Calculated properties

## LiF (Fm-3m), -2% biaxial strain in the (111) plane
GGA-PBEsol results
remark: without LO-TO splitting
ω_max(Γ): 343 cm-1
expt.: unstrained LiF (Fm-3m): highest zone-centre phonon 305.2 cm⁻¹

## thallium cadmium chloride (TlCdCl3) (Pnma, #62)
r²SCAN+rVV10 results
remark: without LO-TO splitting
ω_max(Γ): 245 cm-1

## fluorite-type nickel disilicide, P = 6 GPa
PET-OMAD-S (machine-learned potential) results
remark: without LO-TO splitting
ω_max(Γ): 341 cm-1

## sodium hydride (NaH) (F-43m, #216)
r²SCAN results
remark: without LO-TO splitting
ω_max(Γ): 627 cm-1
expt.: NaH (Fm-3m): highest zone-centre phonon 500.3 cm⁻¹ (powder, zone-centre TO phonon)

## TiTaMoAl5 (P4/mmm)
PET-OMAD-S (machine-learned potential) results
remark: without LO-TO splitting
ω_max(Γ): 334 cm-1

## MgCuSn (F-43m)
GGA-PBEsol results
remark: without LO-TO splitting
ω_max(Γ): 230 cm-1

## cubic ReO3 (Pm-3m), -2.25% uniaxial strain along [110]
GGA-PBEsol results
remark: without LO-TO splitting
ω_max(Γ): 752 cm-1

## D022 tantalum trialuminide (I4/mmm, #139), -3.6% isotropic strain within the (110) plane
PET-OMAD-S (machine-learned potential) results
remark: without LO-TO splitting
ω_max(Γ): 418 cm-1

## N4 Nb1 Ti2 V1 (Cmmm, #65)
GGA-PBEsol results
remark: without LO-TO splitting
ω_max(Γ): 605 cm-1

## O6 Tl1 U1 V1 (P21/c, #14)
r²SCAN results
remark: without LO-TO splitting
ω_max(Γ): 991 cm-1

## Cl6 Cu3 Ho1 (R3, #146)
r²SCAN results
remark: without LO-TO splitting
ω_max(Γ): 324 cm-1

## Ca2 O6 Sn1 Zr1 (P4/mmm, #123)
SevenNet-0 (machine-learned potential) results
remark: without LO-TO splitting
ω_max(Γ): 796 cm-1

## half-Heusler ScPdSb (F-43m, #216), P = 3 GPa
GGA-PBEsol results
remark: without LO-TO splitting
ω_max(Γ): 230 cm-1

## Al1 Ru1 Ti2 (P4/mmm, #123)
r²SCAN results
remark: without LO-TO splitting
ω_max(Γ): 329 cm-1

## α′-Ag3In
GGA-PBEsol results
remark: without LO-TO splitting
ω_max(Γ): 158 cm-1

## ordered Ga0.5Al0.5Sb (R-3m, #166)
GGA-PBEsol results
remark: without LO-TO splitting
ω_max(Γ): 212 cm-1